DFT results

Crystal & Symmetry & System & Functional & Remark & Result & observed \\
\hline
Mg2ScSbO6 & R3 & - & DFT-r2SCAN & - & largest shear thickness coupling k2 0.6 %; largest clamped film e31f 0.39 C/m²; largest harvesting figure 1.4 GPa & - \\
Sc3RuGa3Sn2 & P-62m & - & DFT-r2SCAN & - & bulk modulus 85 GPa & - \\
antifluorite Li2Te & - & - & PBE+D3 & - & volume 21.3 Å³ per atom & volume 22.93 Å³/atom (diffraction) \\
Ag7Cu & Fm-3m & - & N12-SX & - & volume 16.9 Å³ per atom & - \\
C14H10BrMnN2O3S & P-1 & - & r2SCAN+rVV10 & - & mean Bader basin volume (N) 11.7 Å³; mean Bader basin volume (H) 6.3 Å³; mean Bader basin volume (Mn) 8.3 Å³; mean Bader basin volume (C) 10.1 Å³; mean Bader basin volume (O) 19.5 Å³; mean Bader basin volume (S) 26.8 Å³ & - \\
ScZrCoIr & F-43m & - & DFT-r2SCAN & - & elastic constant (C11) 250 GPa; elastic constant (C12) 111 GPa; elastic constant (C44) 77.4 GPa & - \\
LiAu2SbS4 & I-4 & - & SOGGA11 & without LO-TO splitting & highest zone-center phonon frequency 341 cm⁻¹ & - \\
SrCuAsSe3 & P21/m & - & DFT-r2SCAN & - & volume 23.8 Å³ per atom & - \\
MnPd9Ag2 & P4/mmm & - & r2SCAN + spin-orbit coupling & - & magnetic anisotropy constant -0.14 MJ/m³; spin magnetisation 0.39 T & - \\
La8Si5Bi & I-4 & - & DFT-r2SCAN & - & unscreened plasma energy of free electrons 1.34 eV; least unscreened plasma energy over polarisations 0.95 eV; lowest plasmon 12.97 eV; sunlight absorbed by an opaque piece 53 %; daylight through a 10 nm film 30 %; width of hyperbolic range 0.00 eV & - \\
Ta3V3Rh2 (10-10) & R32 & 10.0 Å film & r2SCAN+SOC & doubtful: it includes the strain energy of another functional's geometry & surface energy 3.02 J/m² & - \\
MgNi5P2 (010) & Immm & 15.9 Å film & DFT-r2SCAN & - & work function 4.07 eV & - \\
GaCrO3 & C2/m & - & DFT-HSE06 & - & net magnetic moment 0.00 μB per atom & - \\
SrErCuTe3 & Cmcm & - & r2SCAN+rVV10 & 4f levels left out & energy above hull 0.0 meV/atom; density 6.71 g/cm³; formation energy with spin-orbit coupling -1.389 eV/atom & - \\
monoclinic Ca2Nb2O7 & - & - & DFT-HSE06 & - & computed band gap 4.61 eV & Ca2Nb2O7 (phase not stated): band gap 4.3 eV (powder) \\
SrZnAs2O7 & P21/c & at 600 K & DFT-r2SCAN & - & frequency below which heat is carried (50%) 47 cm-1; frequency below which heat is carried (90%) 137 cm-1 & - \\
PbC12N4H10Br2 & P-1 & - & r2SCAN+rVV10 & - & hole density of states mass 5.6 m_e; effective density of valence states at 300 K 3.4e+20 per cm³; distance to the next valence band 0.39 eV & - \\
B19 WIr & Pmma & gap: HSE06 & an index that was given by hand & with an index that was given by hand & mask's difference in best focus between two pitches 6.7 nm; thickness for an optical density of 3 at 193 nm 36 nm; contrast of the mask's dense lines 92.8 %; film's refractive index n at 193 nm 2.10 & - \\
orthorhombic Pd3Te2(010)/cubic antiperovskite Ca3PN(110) & - & - & r2SCAN+rVV10 with HSE06 band edges & this method failed a lab check: a barrier's change between two metals on one substrate & electron barrier 1.57 eV; hole barrier 0.05 eV & - \\
Cs3Pb2I2Cl5 & I4/mmm & - & r2SCAN+rVV10 & - & volume 39.4 Å³ per atom & - \\
AgSbS2 & Pnma & at 300 K & r2SCAN+rVV10 & - & lattice thermal conductivity (a) 0.56 W/(m K); lattice thermal conductivity (b) 1.3 W/(m K); lattice thermal conductivity (c) 0.51 W/(m K) & AgSbS2 (phase not stated): thermal conductivity 0.5 W/(m K) (298 K) \\
Bi4SnS7 & P21/m & - & r2SCAN+rVV10 shifted to the HSE06 gap & - & refractive index at long wavelengths 3.45; electronic permittivity 11.9; refractive index at 589 nm 4.24; birefringence at long wavelengths 0.357; birefringence at 589 nm 0.594; onset of direct absorption at 1 per μm 1.70 eV & - \\
TaNbTiN3 & Amm2 & - & HSEsol & - & computed band gap 0.00 eV & - \\
Zr5Pb3 & P63/mcm & Sc_Zr (8-fold site), 1 in 20 & DFT-r2SCAN & - & lattice constant a 8.614 Å; lattice constant c 5.876 Å; mean distance from the doped site to its 8 nearest neighbours 3.002 Å; change in volume per atom -0.101 % & - \\
Mg2GaVO6 & R3 & - & DFT-r2SCAN & - & electrons per atom (filled shells, O 2p) 5.1; band centre from the valence band top (filled shells, O 2p) -2.22 eV & - \\
Fe2SnBr6Cl2 & P-3 & - & DFT-HSE06 & - & sizes of the largest moments within atomic spheres (Fe) 3.83 μB; sizes of the largest moments within atomic spheres (Cl) 0.20 μB; sizes of the largest moments within atomic spheres (Br) 0.11 μB & - \\
YInTe2 & P3m1 & - & r2SCAN+rVV10 & - & hole mass (in the ab plane) 1.3 m_e; hole mass (along c) 0.13 m_e & - \\
InGaAl2P4 & Cm & -3% biaxial strain in the (001) plane & DFT-HSE06 & - & computed band gap 1.89 eV & - \\
BeCdSn2P4 & I-4 & - & a photovoltaic cell's simulation (drift-diffusion, with HSE06's gap and AMSET on r2SCAN's bands) & - & cell efficiency under the laser at 520 nm 40.6 %; fill factor under the laser at 520 nm 85 %; short-circuit current per watt under the laser at 520 nm 418 mA/W; open-circuit voltage under the laser at 520 nm 1.15 V & - \\
BaZnAsF & P4/nmm & Li on Zn's site & r2SCAN with HSE06 band edges & - & transition level above valence band (0/-1) 0.04 eV; transition level below conduction band (0/-1) 0.97 eV & - \\
Ti2FeNi & P4/mmm & - & DFT-r2SCAN & - & unscreened plasma energy of free electrons 5.33 eV; least unscreened plasma energy over polarisations 5.21 eV; lowest plasmon 15.47 eV; sunlight absorbed by an opaque piece 44 %; daylight through a 10 nm film 24 %; width of hyperbolic range 0.00 eV & - \\
AuPd2 & I4/mmm & - & DFT (LDA) & - & volume 15.1 Å³ per atom & - \\